Calculated properties

Y12MgNi6 (Im-3, #204)
functional: r2SCAN
volume: 25 Å^3/atom

CeRhIn (P-62m, #189)
functional: r2SCAN
principal EFG component Vzz at the In site: 3.12 ×10²¹ V/m²
quadrupole asymmetry parameter for indium: 0.03
magnitude of CQ(In): 58.3 MHz
frequency of the uppermost In NQR line: 9.72 MHz

Ag2Cu2NpS4 (C2/m, #12)
functional: r2SCAN
formation energy: -0.7 eV per atom

Rb4HgS3 (Cc), (10-1) surface
functional: r2SCAN
surface energy γ: 0.2 J m-2

BeZnSn2As4 (I-4)
functional: r2SCAN
elastic tensor component C16: 0.1 GPa

Y2Ag2Au (I4/mmm, #139)
functional: r2SCAN
average QTAIM charge of Y: 1.70 e
average QTAIM charge of Ag: -0.78 e
average QTAIM charge of Au: -1.84 e

Ca2Mg2As3 (C2/m, #12)
functional: r2SCAN
maximum polar LO phonon wavenumber: 327 cm⁻¹

platinum (Pt) (Cmcm, #63)
functional: HSE06
calculated energy band gap: 0.0 eV
expt.: Pt (Fm-3m): band gap = 0 eV (a metal, no gap)

Ti6RhAl2 (P-62m)
functional: r2SCAN
plasma energy: 2.03 eV
√⟨v_F²⟩: 1.66 ×10⁵ m/s
ρλ: 22.1 ×10⁻¹⁶ Ω m²
lowest plasma frequency ωp: 1.59 eV
ωp,max: 2.71 eV
best-axis ρλ: 14.5 ×10⁻¹⁶ Ω m²

Bi7Ta3O18 (P1, #1), missing Ta atom (VTa), site 1a at 0.83 0.65 0.79
functional: r²SCAN with HSE06 band edges
remark: further charges may be stable
unpaired electron count at charge +2: 1
unpaired electron count at charge +1: 2
unpaired electron count at charge -1: 0.00
unpaired electron count at charge -3: 0.00
unpaired electron count at charge -5: 0.00

KCrP2O5S2 (C2, #5)
functional: r2SCAN
average QTAIM charge of K: 0.87 e
average QTAIM charge of Cr: 1.77 e
average QTAIM charge of P: 3.43 e
average QTAIM charge of O: -1.51 e
average QTAIM charge of S: -0.98 e

Sr3AlN3 (P63/m)
functional: r2SCAN
remark: without LO-TO splitting
maximum zone-center phonon frequency (no LO-TO splitting): 698 cm⁻¹

palladium selenate (PdSeO4) (C2/c, #15), (110) face, terminated by half a layer of Pd over 2 O
functional: r2SCAN
calculated band gap at the surface: 1.11 eV

hexagonal tungsten carbide
functional: r²SCAN, corrected for spin-orbit coupling
formation energy: -0.2 eV per atom
expt.: formation enthalpy = -38.1 kJ/mol (hexagonal, 298 K, error above 10%)

HgBeS2 (I-42d), S vacancy
functional: r²SCAN with HSE06 band edges
remark: further charges may be stable
transition level (0/2+) above Ev: 0.98 eV
transition level (0/2+) below Ec: 1.52 eV
transition level (2-/0) above Ev: 2.48 eV
transition level (2-/0) below Ec: 0.02 eV

NiAlGe (F-43m, #216), +1.6% uniaxial strain along [110]
functional: PBEsol
lowest q = 0 optical phonon frequency ν_opt (minus sign if imaginary): 204.8 cm⁻¹

BaLaGa (P4/nmm, #129)
functional: r2SCAN
shear elastic modulus: 13.3 GPa
Young's modulus: 34.0 GPa
Poisson coefficient: 0.27
mass per unit volume: 5.21 g/cm³
bulk modulus: 24.2 GPa
universal anisotropy index A^U: 0.53

Ba3YRhO6 (R-3c, #167), at 600 K
functional: r2SCAN
κph ∥ a: 2.4 W m-1 K-1
b-axis lattice thermal conductivity: 2.4 W m-1 K-1
c-axis lattice thermal conductivity: 4.4 W m-1 K-1

iron trigallide (FeGa3) (P42/mnm, #136)
functional: PBEsol+DMFT at 600 K with a fixed double counting
magnetic-ion contribution to the states at the poorer edge of the DMFT gap (0 if there is no gap or a wide band sets it): 0.00 %

Hf3SnO8 (P2, #3), native O interstitial (O_i), in the growth that favours it most
functional: r²SCAN with HSE06 band edges
E_form at the VBM (q = +4): 2.23 eV
E_form at the VBM (q = +2): 1.40 eV
E_form at the VBM (q = +1): 1.87 eV
E_form at the VBM (q = 0): 2.89 eV
E_form at the VBM (q = -1): 5.70 eV

AlBN2 (P3m1, #156), at 2.5 GPa
functional: PBEsol
lowest q = 0 optical phonon frequency ν_opt (minus sign if imaginary): 301.4 cm⁻¹
κl,avg (300 K): 38.90 W m-1 K-1
κL perpendicular to c at room temperature: 33.97 W m-1 K-1
lattice thermal conductivity κL along c at room temperature: 48.75 W m-1 K-1
mean κ_lat of the monoisotopic crystal at room temperature: 39.30 W m-1 K-1

TiMoSb4 (Cm, #8)
functional: r2SCAN
elastic tensor component C46: 5.9 GPa

3R-WS2 (R3m)
functional: r²SCAN+rVV10 and r²SCAN
max. thickness-shear k²: 1.0 %
maximum e31,f: 0.42 C/m²
maximum harvesting FOM (e31,f)²/(ε_0ε_r): 1.5 GPa

NbMnIrAl (F-43m, #216)
functional: PBEsol
formation energy: -0.5 eV per atom

Y2SH4 (R-3m, #166)
functional: PBEsol
elastic constant C13: 34.69 GPa
elastic constant C33: 186.8 GPa
elastic constant C44: 51.40 GPa
Poisson's ratio from the Hill-averaged bulk and shear moduli: 0.215
longitudinal sound velocity vl (polycrystalline): 6.416 km/s
polycrystalline shear wave velocity: 3.867 km/s

Ti2FeRh (P4/mmm)
functional: r2SCAN
imaginary part of the dielectric constant due to interband transitions at 0.5 eV: 43
imaginary part of the dielectric constant due to interband transitions at 0.75 eV: 42
imaginary part of the dielectric constant due to interband transitions at 1 eV: 41
imaginary part of the dielectric constant due to interband transitions at 1.25 eV: 32
imaginary part of the dielectric constant due to interband transitions at 1.5 eV: 25
imaginary part of the dielectric constant due to interband transitions at 2 eV: 21

ZrGe2O6 (C2/c, #15)
functional: r2SCAN
average frequency weighted by the Zr partial VDOS: 233 cm⁻¹
average frequency weighted by the Ge partial VDOS: 302 cm⁻¹
average frequency weighted by the O partial VDOS: 469 cm⁻¹

W2Se3S (R3m, #160), (01-12) face
functional: r²SCAN+rVV10
remark: may be polar
surface energy γ: 1.5 J m-2

sodalite-type tetracalcium trialuminate, p-type transport
functional: r²SCAN with spin–orbit coupling
remark: The holes are so heavy that they may hop rather than move in bands, which the calculation assumes
thermoelectric power (TEP) at 900 K with doping of 1e+18 per cubic centimetre: 992 uV/K
thermoelectric power (TEP) at 900 K with doping of 1e+19 per cubic centimetre: 795 uV/K
thermoelectric power (TEP) at 900 K with doping of 1e+20 per cubic centimetre: 597 uV/K
thermoelectric power (TEP) at 900 K with doping of 1e+21 per cubic centimetre: 401 uV/K

zincblende gallium phosphide, Cl_i migration, charge state +1
functional: RPA+ on HSE06's orbitals
remark: not checked against measurements
activation energy for 3D migration: 1.28 eV

Hg2ZnSe3 (Cc, #9), missing Hg atom (VHg), site 4a at 0 0.08 0, in the growth that favours it most
functional: r²SCAN+rVV10 with HSE06 band edges
remark: further charges may be stable
E_form at the VBM (q = +2): 1.47 eV
E_form at the VBM (q = 0): 1.51 eV
E_form at the VBM (q = -2): 2.04 eV

Nb8C3N2 (C2/m, #12)
functional: r2SCAN
imaginary part of the dielectric constant due to interband transitions at 0.5 eV: 65
imaginary part of the dielectric constant due to interband transitions at 0.75 eV: 48
imaginary part of the dielectric constant due to interband transitions at 1 eV: 37
imaginary part of the dielectric constant due to interband transitions at 1.25 eV: 33
imaginary part of the dielectric constant due to interband transitions at 1.5 eV: 27
imaginary part of the dielectric constant due to interband transitions at 2 eV: 22